Simulation summary

Sr2ZrTeO6 in C2/m was studied in HSE, where its calculated band-gap energy equals 2.7 eV. Within r²SCAN+rVV10, barium disilicide in R-3m, #166 is found to have a current spin polarisation (positive for majority spin) of 0.0 %, an rms Fermi velocity of 4.51 10⁵ m/s, a ħω_p (minimum over directions) of 2.01 eV, a product of bulk resistivity and electron mean free path of 31.3 10⁻¹⁶ Ω m², a resistivity × electron MFP, best axis of 18.6 10⁻¹⁶ Ω m² and a ρλ along the worst axis of 47.5 10⁻¹⁶ Ω m². Ca1 Hg2 Sb2 in I4/mmm, #139 (at 4 GPa) was studied in r²SCAN+rVV10, where its calculated band-gap energy equals 0.0 eV. F1 Mn3 O4 in Cmcm, #63 was studied in r²SCAN+U, where its heat of formation equals -2.1 eV per atom. Within GGA-PBEsol, Bi1 Sr2 in I4/mmm, #139 (remark: without LO-TO splitting) is found to have a maximum zone-center phonon frequency (no LO-TO splitting) of 135 cm^-1. Within r²SCAN, Ir1 Na1 Si1 in P213, #198 is found to have a V/N of 21 Å³ per atom. C3 I9 Y8 in C2/m, #12 was studied in a sum over the Fermi surface (r²SCAN on LDA's structure, without spin-orbit coupling), where its ρλ along the worst axis equals 688.7 10⁻¹⁶ Ω m² and its current spin polarisation (positive for majority spin) equals 0.0 %. Within mBJ, potassium auride oxide in Pm-3m, #221 ((001) in-plane biaxial strain of -1.5%) (remark: doubtful) is found to have a hole effective mass m_h* harmonically averaged over directions of 2.148 m0. lead tellurite in R3c, #161 was studied in r²SCAN, where its r2SCAN electronic dielectric constant equals 5.14. Within r²SCAN, lanthanum scandate in Imma, #74 is found to have a heat of formation of -3.8 eV per atom. As2 Mg2 Sr1 in P-3m1, #164 was studied in GGA-PBEsol, where its static dielectric constant equals 15. Within HSE06@PBE, cubic indium phosphide in F-43m, #216 (at 6 GPa) is found to have a calculated band-gap energy of 1.8 eV. Experimentally, InP (cubic (-43m), F-43m) at ambient pressure has a band gap of 1.35 eV. TiO2 in P3221 (+1.6% uniaxial strain along [1-100]) was studied in GFN1-xTB (tight binding) (remark: doubtful), where its hole effective mass m_h* harmonically averaged over directions equals 2.651 m0. As measured, unstrained TiO2 (anatase, I41/amd) has a hole mass of 0.8 m_e. palladium ditelluride in P-3m1, #164 ((0001) in-plane biaxial strain of +1.2%) was studied in GGA-PBEsol, where its V/N equals 24 Å³ per atom. Measurements on unstrained PdTe2 (P-3m1) find a volume of 23.90 Å³/atom (113 K, diffraction). Within HSE, Pt2ZrSe6 in P-31m is found to have a calculated direct gap E_g^dir of 1.41 eV. antiperovskite lithium oxychloride was studied in r²SCAN, where its V/N equals 11 Å³ per atom. Within r²SCAN, Ca1 Ge2 Zn2 in I4/mmm, #139 is found to have a calculated band-gap energy of 0.0 eV. Ga2 Mg1 Sc2(1 0 0) in P4/mbm, #127 (t_film = 14.5 Å) was studied in revPBE, where its D(E) averaged from about 0.2 eV below to about 0.2 eV above E_F equals 0.789 states/eV per atom. Be2 F13 Hg2 V2 in P-1, #2 was studied in r²SCAN+U (remark: the magnetic order is undecided), where its site magnetic moment (max.) equals 1.39 μB, its magnetization equals 0.06 T and its energy of the lowest non-ferromagnetic order relative to the ferromagnetic state equals 0.0 meV per magnetic atom. Within r²SCAN+U, RbCr2F6 in P21/c is found to have a heat of formation of -3.0 eV per atom. Within r²SCAN+rVV10, HfZrS4 in P2/m is found to have a net magnetic moment μ of 0.0 Bohr magnetons per atom. Within GGA-PBEsol, Hg4SeS3 in P-43m is found to have a bulk modulus of 58 GPa. silicon diselenide in P3221, #154 was studied in GGA-PBEsol (remark: without LO-TO splitting), where its maximum zone-center phonon frequency (no LO-TO splitting) equals 429 cm^-1. When SiSe2 (bulk chain structure of edge-sharing tetrahedra, Ibam) is measured, the highest zone-centre phonon is 515 cm⁻¹ (Raman). Within GGA-PBE, Mg_Li in Ag1 Li3 in P63/mmc, #194 (on 1 of 18 sublattice sites) (remark: doubtful: it includes the strain energy of another functional's geometry) is found to have a substitutional energy of -0.1 eV.